{"formula": "monoclinic LiHBrI", "sg": "Pm", "xc": "GGA-PBEsol", "wavenumber of the lowest-lying optical phonon at the Brillouin zone centre (negative if imaginary) [cm^-1]": 22.16, "mean electronic dielectric constant ε∞": 3.814, "orientationally averaged refractive index in the long-wavelength limit": 1.953}
{"formula": "Ba3Cu2Sb4", "sg": "C2/m", "xc": "r²SCAN+rVV10", "solar energy absorption of an opaque layer [%]": 55, "fraction of daylight transmitted by a 10-nm-thick film [%]": 39, "width of the photon-energy range with hyperbolic dispersion [eV]": 0.00, "⟨ε2^inter⟩ (800–2500 nm)": 21}
{"formula": "rhombohedral cadmium metastannate", "sg": "R-3c", "case": "-2% biaxial strain in the (0001) plane", "xc": "DFT-LDA", "calculated smallest direct gap [eV]": 0.812, "observed": "unstrained CdSnO3 (Pnma): optical gap 3.0 eV (at an unstated temperature)"}
{"formula": "orthorhombic Ba3Au2Al9", "sg": "Immm", "xc": "r²SCAN", "elastic constant C44 [GPa]": 30.1, "elastic constant C55 [GPa]": 43.8, "elastic constant C66 [GPa]": 35.7}
{"formula": "triclinic magnesium cobalt diphosphate", "sg": "P-1", "xc": "r²SCAN+U", "energy above the ground-state hull [meV/atom]": 1, "calculated density [g cm⁻³]": 3.57}
{"formula": "monoclinic La2FeCoGe2C", "sg": "Cm", "xc": "r²SCAN", "elastic constant C11 [GPa]": 183, "elastic constant C12 [GPa]": 32.7, "elastic constant C13 [GPa]": 34.4, "elastic constant C22 [GPa]": 181, "elastic constant C23 [GPa]": 72.6, "elastic constant C33 [GPa]": 129}
{"formula": "a-O60Y40", "case": "tantalum-on-yttrium substitution (Ta(Y)), mean over sites", "xc": "HSE", "remark": "this method failed its lab check; a learned potential made the glass", "trap level Et − Ev (+2/0) [eV]": 4.25, "trap depth Ec − Et (+2/0) [eV]": 0.93}
{"formula": "Y4NiS3", "sg": "R-3m", "xc": "r²SCAN", "K0 [GPa]": 85}
{"formula": "orthorhombic La4Mg5Sn6", "sg": "Cmc2_1", "xc": "r²SCAN", "ΔEf [eV per atom]": -0.69}
{"formula": "defect chalcopyrite zinc aluminum telluride", "xc": "r²SCAN + spin-orbit coupling", "intrinsic conductivity per unit relaxation time (σ/τ) at T = 900 K [×10¹⁸ per Ω m s]": 7.5e-05}
{"formula": "monoclinic ordered Mg0.5Zn0.5GeAs2", "sg": "Pc", "xc": "r²SCAN", "wavenumber of the lowest-lying optical phonon at the Brillouin zone centre (negative if imaginary) [cm^-1]": 54.95}
{"formula": "tetragonal ordered CuGa0.5Al0.5Se2", "sg": "I-4", "xc": "r²SCAN", "percent a-axis strain at 1% volumetric strain": 0.34, "axial strain εc (%) at a volume strain of 1%": 0.31}
{"formula": "K2PbI4", "sg": "Cmmm", "xc": "r²SCAN, harmonic", "lowest zone-centre optical mode frequency calculated with r2SCAN (negative if imaginary) [cm^-1]": 27, "r2SCAN wavenumber of the highest optical mode at Γ excluding the non-analytical term [cm^-1]": 127, "lowest cell-doubling phonon frequency (r2SCAN, negative if imaginary) [cm^-1]": -4, "maximum phonon frequency (r2SCAN) [cm^-1]": 135}
{"formula": "tetragonal BaIn2Te4", "sg": "P4/nbm", "xc": "r²SCAN+rVV10", "phonon cut-off frequency ν_max [cm^-1]": 195, "mean vibrational frequency [cm^-1]": 98, "Debye characteristic temperature from the first moment of the phonon spectrum [K]": 188, "maximum phonon gap [cm^-1]": 7, "zero-point vibrational energy (ZPVE) [meV/atom]": 18.2, "cv at 298 K [J g⁻¹ K⁻¹]": 0.194}
{"formula": "orthorhombic barium zinc orthosilicate", "sg": "Pna2_1", "xc": "r²SCAN", "maximum longitudinal piezoelectric stress coefficient [C/m²]": 0.28, "d33,max [pC/N]": 3.9, "largest g33 over all crystal orientations [mV m/N]": 40.7, "largest shear component of the piezoelectric tensor dij [pC/N]": 7.6, "piezoelectric d coefficient for hydrostatic loading [pC/N]": 0.1, "highest piezoelectric coupling k² for thickness-longitudinal vibration [%]": 0.6}
{"formula": "orthorhombic Zr6TaZn5", "sg": "Immm", "xc": "r²SCAN", "Zr 4d contribution to N(EF) in states per eV per Zr atom": 1.13, "Ta 5d contribution to N(EF) in states per eV per Ta atom": 1.62, "Zn 3d contribution to N(EF) in states per eV per Zn atom": 0.018}
{"formula": "monoclinic Ca2CuP", "sg": "P2_1/m", "xc": "HSE", "calculated band gap [eV]": 0.19}
{"formula": "monoclinic ordered CaIrIn0.5Al1.5", "sg": "Cm", "xc": "r²SCAN", "R at λ = 450 nm [%]": 44, "R at λ = 550 nm [%]": 49, "R at λ = 633 nm [%]": 61, "R at λ = 650 nm [%]": 60}
{"formula": "rhombohedral Al2O3 (0001) grown on hexagonal WSe2 (0001)", "xc": "r²SCAN+rVV10 with HSE06 band edges", "valence-band edge of Al2O3 above that of WSe2 [eV]": -2.68, "conduction-band edge of Al2O3 above that of WSe2 [eV]": 4.11}
{"formula": "Hf3Te2", "sg": "I4/mmm", "xc": "r²SCAN+rVV10", "mean coefficient of linear thermal expansion at 1000 K [10⁻⁶/K]": 10.5, "mean coefficient of linear thermal expansion at 1300 K [10⁻⁶/K]": 10.5}
{"formula": "MoTe3S8", "sg": "R-3m", "xc": "rev-vdW-DF2", "density of states N(E) averaged over approximately EF ± 0.4 eV [states/eV per atom]": 0.406, "near-EF spin polarization [%]": 2.49, "maximum site-projected spin moment [Bohr magnetons]": 0.293}
{"formula": "YbPd3", "sg": "Pm-3m", "xc": "r²SCAN", "remark": "the magnetic order is undecided", "net magnetization [μB per atom]": 0.16}
{"formula": "cubic SrPd", "sg": "Pm-3m", "case": "spin-orbit: if heavy", "xc": "isotropic Eliashberg theory in r²SCAN", "isotropic Eliashberg Tc (r2SCAN, SOC-corrected where applicable) [K]": 0.0}
{"formula": "tetragonal AgMg2InS4", "sg": "I-42m", "xc": "r²SCAN", "highest linear electro-optical (Pockels) coefficient [pm/V]": 1.81, "(n³r)_max [pm/V]": 19.5, "max. EO figure of merit n³r/εr (εr parallel to the field) [pm/V]": 2.55}
{"formula": "monoclinic PtAlSe4", "sg": "P2/m", "xc": "r²SCAN+rVV10", "Al-site Vzz [×10²¹ V/m²]": 1.21, "Al-site field-gradient asymmetry parameter": 0.77, "absolute value of eQV_zz/h at the aluminum nucleus [MHz]": 4.30, "maximum aluminum nuclear quadrupole resonance (NQR) frequency [MHz]": 1.18}
{"formula": "zinc monoxide", "case": "argon diffusing interstitially, wurtzite, q=0", "xc": "CCSD(T) embedded in RPA+", "remark": "this method missed its lab check", "hopping barrier within the (0 0 1) plane [eV]": 0.72}
{"formula": "rhombohedral Zn2In2O5", "sg": "R3m", "xc": "an optimally tuned hybrid (PBE-based)", "tuned percentage of short-range HF exchange [%]": 24.4, "Wannier function spread (tuning orbital) [Å²]": 1.39}
{"formula": "orthorhombic CdSb2", "sg": "Pna2_1", "xc": "r²SCAN+rVV10 shifted to the HSE06 gap", "calculated excess of the optical onset over the energy gap [eV]": 0.11, "optical absorption edge at 10 μm⁻¹ (direct transitions only) [eV]": 1.81, "direct contribution to the absorption coefficient at 589 nm [per μm]": 28, "photovoltaic efficiency limit of a 0.5 μm film from direct optical transitions [%]": 29.6}
{"formula": "orthorhombic CsNbTeO6", "sg": "Imma", "xc": "GGA-PBEsol", "net magnetization [μB per atom]": 0.00}
{"formula": "orthorhombic Ag2CdSnSe2S2", "sg": "Fmm2", "case": "vacancy on the sulfur sublattice (V(S))", "xc": "r²SCAN+rVV10 with HSE06 band edges", "remark": "further charges may be stable", "trap level Et − Ev (+2/0) [eV]": 0.12, "trap depth Ec − Et (+2/0) [eV]": 0.78}
{"formula": "tetragonal VCo2Ni", "sg": "P4/mmm", "xc": "r²SCAN", "remark": "metallic, and in good metals electrons carry most of the heat", "ratio of bulk modulus to shear modulus": 1.57, "longitudinal elastic wave velocity (vl) [km/s]": 6.61, "S-wave velocity VS [km/s]": 3.88, "average sound velocity [km/s]": 4.30, "ΘD [K]": 578, "theoretical minimum κL [W/m·K]": 1.6}
{"formula": "tetragonal Sc5ZrZn4", "sg": "P4/mmm", "xc": "r²SCAN", "modulus of elasticity in shear [GPa]": 49.1, "Young's modulus E [GPa]": 122, "Poisson's ratio σ": 0.24, "calculated density [g cm⁻³]": 4.89, "modulus of hydrostatic compression [GPa]": 79.8, "universal anisotropy index A^U": 0.95}